Q: What does Vashishta (force field) give for quartz (silicon(IV) oxide) [P3121, trigonal]?
A: The cell volume per atom is 12.6 Å³/atom.
Experimentally, it has a volume of 12.56 Å³/atom (diffraction).

Task: estimate the r2SCAN meta-GGA result for LaAl2Si2 [P-3m1].
Answer: cell volume per atom 21.8 Å³/atom

Task: estimate the HSE06 hybrid DFT result for Ga3PTe3 [C2221].
Answer: cell volume per atom 27.7 Å³/atom

Task: estimate the r2SCAN+U result for AgTiF6 [P21/c, monoclinic].
Answer: cell volume per atom 13.4 Å³/atom
Experimentally, AgTiF6 (P-1) has a volume of 14.10 Å³/atom (diffraction).